{"compound": "La2NiO4", "space_group": "Cmce, No. 64", "system": "double counting: following, kelvin: 600", "expt.": "La2NiO4 (Cmce): band gap = 4.0 eV (charge-transfer gap from optical and X-ray absorption spectra)", "method": "PBEsol+DMFT at 600 K, paramagnetic", "E_g (DMFT, paramagnetic) [eV]": 1.7, "largest long-lived local moment along one axis in paramagnetic DMFT [μB]": 1.8, "largest unscreened (instantaneous) local moment along one axis within DMFT [μB]": 1.89}
{"compound": "As3Ba2Mg4Sb", "space_group": "Cm, No. 8", "method": "DFT (LDA)", "remark": "doubtful", "electron band mass [m0]": 0.34}
{"compound": "CdGeN2 (cadmium germanium nitride)", "space_group": "R-3m, No. 166", "method": "PET-OMAD-S (machine-learned potential)", "atomic volume [Å3/atom]": 11}
{"compound": "Na3O12Ru3Sm2", "space_group": "P-1, No. 2", "method": "hybrid DFT (HSE06)", "ρ [g/cc]": 6.11, "energy relative to the most stable decomposition products [meV/atom]": 105}
{"compound": "LiTiPd2Sb2", "space_group": "I-42d", "method": "DFT-PBE", "formation energy from the elements [eV per atom]": -0.6}
{"compound": "EuP2Yb2", "space_group": "P-3m1, No. 164", "method": "DFT (r2SCAN)", "magnetic moment [μ_B/atom]": 1.4}
{"compound": "AgInSr2", "space_group": "Fm-3m, No. 225", "method": "DFT (r2SCAN)", "ρ [g/cc]": 5.20, "energy relative to the most stable decomposition products [meV/atom]": 70, "cohesive energy per atom [eV per atom]": 2.57, "DOS(E_F) [per eV per atom]": 0.75}
{"compound": "BrGePSn", "system": "two-dimensional (2D) nanosheet", "method": "HSEsol", "VBM depth below vacuum [eV]": 5.5}
{"compound": "Cl4Mg5Na4Se5", "space_group": "Pmmn, No. 59", "method": "DFT (r2SCAN)", "remark": "without LO-TO splitting", "highest optical phonon frequency at Γ [cm^-1]": 309}
{"compound": "KPH2S4", "space_group": "P21", "method": "r2SCAN+rVV10", "magnetic moment [μ_B/atom]": 0.0}
{"compound": "CrVO4 (chromium vanadate)", "space_group": "I41md, No. 109", "expt.": "CrVO4 (Cmcm): ordered moment = 2.1 μB (powder, for Cr, 4.2 K, low-resolution neutron diffraction)", "method": "hybrid DFT (HSE06)", "largest site-resolved magnetic moment [μB]": 2.38, "J_s [T]": 0.60, "energy of the lowest non-ferromagnetic order relative to the ferromagnetic state [meV per magnetic atom]": 3}
{"compound": "Bi2Cs2O5", "space_group": "P4/mmm, No. 123", "method": "DFT (r2SCAN)", "atomic volume [Å3/atom]": 20}
{"compound": "AsIn6PSb4", "space_group": "P3m1, No. 156", "system": "2 + 2 superlattice", "method": "WC", "formation energy from the elements [eV per atom]": -0.1}
{"compound": "AsCuSiZr", "space_group": "P4/nmm, No. 129", "method": "isotropic Eliashberg theory in PBEsol", "T_c (isotropic Migdal–Eliashberg) [K]": 0.0}
{"compound": "InNaSe2", "space_group": "R-3m, No. 166", "system": "-2.4% biaxial strain in the (0001) plane", "method": "DFT (LDA)", "calculated band gap [eV]": 0.8}
{"compound": "ordered In0.5Al0.5N", "space_group": "R3m, No. 160", "method": "DFT-PBEsol", "second-order elastic constant C13 [GPa]": 88.40, "second-order elastic constant C33 [GPa]": 345.5, "second-order elastic constant C44 [GPa]": 61.42, "polycrystalline Poisson's ratio ν (Hill average)": 0.299, "H_V (empirical estimate) [GPa]": 11.31, "longitudinal sound speed in the polycrystalline material [km s⁻¹]": 6.916}